Computed values

Within r2SCAN, AlSiCN(11-20) (P3m1, No. 156) is found to have a surface formation energy of 2.7 J/m2. Ca2Pt4Zn3(021) (Cmce, No. 64) was studied in r2SCAN, where its surface formation energy equals 1.3 J/m2. Li2AuIn (F-43m, No. 216) was studied in r2SCAN, where its Bader volume averaged over Li sites equals 3.7 Å³, its Bader volume averaged over Au sites equals 34.3 Å³ and its Bader volume averaged over In sites equals 26.2 Å³. Within r²SCAN+U, LuFeTeO6 (P-31c) is found to have an enthalpy of formation of -2.2 eV atom⁻¹. Within r2SCAN, Mg2Au (P4/mmm, No. 123) is found to have a Drude plasma frequency calculated with r2SCAN of 7.25 eV, a 300 K resistivity of 8-nm-wide square nanowires calculated with the r²SCAN functional of 18.4 μΩ cm, a ρ_ph(77 K) from Ziman's formula with r2SCAN of 1.64 μΩ cm, a r2SCAN Drude scattering time τ at 300 K of 11.9 fs, a temperature coefficient of the phonon-limited resistivity at 300 K in r2SCAN of 0.349 % per K and a ρ_max/ρ_min over crystal directions of 1.30. Fm-3m NdSb(100) on P42/mnm TiO2(100) was studied in r²SCAN+rVV10, where its shortest nearest-neighbor distance across the interface equals 2.35 Å and its interface dipole potential equals -1.51 eV. Within r²SCAN+rVV10, Zr0.66Sc0.22Al0.06Nb0.06O1.89 glass (remark: a learned potential made the glass) is found to have a harmonic c_V at 100 K of 0.185 J g⁻¹ K⁻¹, a harmonic c_V at 150 K of 0.299 J g⁻¹ K⁻¹, a harmonic c_V at 200 K of 0.389 J g⁻¹ K⁻¹, a harmonic c_V at 250 K of 0.456 J g⁻¹ K⁻¹, a harmonic c_V at 300 K of 0.504 J g⁻¹ K⁻¹ and a harmonic c_V at 400 K of 0.564 J g⁻¹ K⁻¹. Within r2SCAN, Ni5Cu (P4/mmm, No. 123) is found to have a real dielectric function ε_1(633 nm) of -14 and an imaginary relative permittivity (2nk) at 633 nm of 20. Within r²SCAN+rVV10, Im-3m W(100) on Pnma GeS(100) (remark: this method failed a lab check: work of separation) is found to have a work of separation W_sep of 2.95 J/m2. Within r²SCAN with HSE06 band edges, Cl vacancy in Na3OCl (Pm-3m) is found to have a 0–0 transition energy for hole capture starting from charge state 0 of 2.83 eV, a Franck-Condon shift d_FC for capture of a hole by a center of charge 0 of 1.06 eV, a mean energy of the phonons coupled to hole capture by a centre of charge 0 of 35 meV, a lower bound on the electron–phonon coupling strength (Huang–Rhys S) for hole capture at defect charge 0 of 29.9, a classical barrier height E_b for nonradiative h⁺ capture at q = 0 of 0.75 eV and a photoluminescence peak energy for radiative recombination of a valence-band hole with the defect in charge state 0 of 1.77 eV. A sulfur-on-selenium antisite defect in Mg2Ga2SeS4 (P-3m1, No. 164) (in the growth environment that most promotes this defect) was studied in r²SCAN+rVV10 with HSE06 band edges (remark: Its formation energy is below zero at every Fermi level, so either the crystal takes up this defect in bulk, or a competing phase that would limit it isn't listed), where its energy of formation for net charge +1 with the electron chemical potential at the VBM equals 0.05 eV and its energy of formation for net charge 0 with the electron chemical potential at the VBM equals -0.27 eV. Y5TaN6 (C2/m, No. 12) was studied in r2SCAN, where its N(E_F) with SOC equals 0.19 per eV per atom and its cohesive energy including spin-orbit coupling equals 6.55 eV atom⁻¹. Bi3AsTe6 (Cm, No. 8) was studied in r²SCAN+D4, where its interlayer sliding barrier equals 2.06 meV/Å² and its sliding energy barrier (higher value if there are two interlayer gaps) equals 2.06 meV/Å². Within r2SCAN, cadmium replacing tin in AgCu4Sn (F-43m, No. 216) (1 of 4 replaced) is found to have a substitution energy E_sub of 0.0 eV. Within r²SCAN+rVV10 with HSE06 band edges, a fluorine monovacancy in Sn5(BF4)F9 (P2_1/c, No. 14) (at (0.12, 0.02, 0.5), Wyckoff 4e, for the growth condition that minimizes the defect's E_f) (remark: further charges may be stable) is found to have an energy of formation for net charge +1 with the electron chemical potential at the VBM of -1.69 eV, an energy of formation for net charge 0 with the electron chemical potential at the VBM of 1.34 eV and an energy of formation for net charge -1 with the electron chemical potential at the VBM of 4.40 eV. Within r²SCAN + spin-orbit coupling, electrons in 3R-molybdenum sulfide selenide (remark: The undoped crystal's own electrons and holes change the coefficient by 10 μV/K or more up to 10¹⁸ per cm³ at 900 K, and the second set's often at heavier doping and lower temperature too. Those values hang on the gap, and on giving electrons and holes the same relaxation time. r2SCAN usually makes a gap too narrow. HSE06 gives these bands a gap of 1.34 eV) is found to have a peak relaxation-time-normalized power factor at 300 K of 34 ×10¹⁰ W/(m K² s), a peak relaxation-time-normalized power factor at 600 K of 78 ×10¹⁰ W/(m K² s) and a peak relaxation-time-normalized power factor at 900 K of 110 ×10¹⁰ W/(m K² s). Sc4CuZn2Al (R-3m, No. 166) was studied in r2SCAN, where its bulk modulus B equals 85 GPa. Within r2SCAN, Rh2HfSn (I4/mmm, No. 139) is found to have a modulus of rigidity (G) of 73 GPa and an E of 195 GPa. FeNi3Rh2 (C2/m, No. 12) was studied in r2SCAN, where its elastic modulus c44 equals 94.9 GPa, its elastic modulus c55 equals 75.2 GPa, its elastic modulus c66 equals 70.8 GPa, its elastic modulus c15 equals 15.3 GPa, its elastic modulus c25 equals -21.8 GPa and its elastic modulus c35 equals 10.8 GPa. Within r2SCAN, NaInO2 (P63/mmc) is found to have a lowest optical phonon frequency at Γ (imaginary shown as negative) of 44.75 cm^-1, an orientationally averaged electronic relative permittivity ε_r,∞ of 3.562 and an isotropically averaged refractive index n(λ → ∞) of 1.887. Within r2SCAN, Ho3Pd4Ge4 (Immm) is found to have a mean atomic volume of 18 Å³/atom. Experiment gives it a volume of 17.97 Å³/atom (diffraction). Within r2SCAN, ScHfN2 (R-3m, No. 166) is found to have a width of the photon-energy range with hyperbolic dispersion of 0.00 eV and an average interband contribution to Im(ε) in the 800–2500 nm range of 0.87. Within r2SCAN, LaRh3B2 (P6/mmm) is found to have an enthalpy of formation of -0.7 eV atom⁻¹. Ba5Ga5Pb (P-6m2) was studied in r2SCAN, where its imaginary part of the interband dielectric function at 3 eV equals 16 and its imaginary part of the interband dielectric function at 5 eV equals 4.0.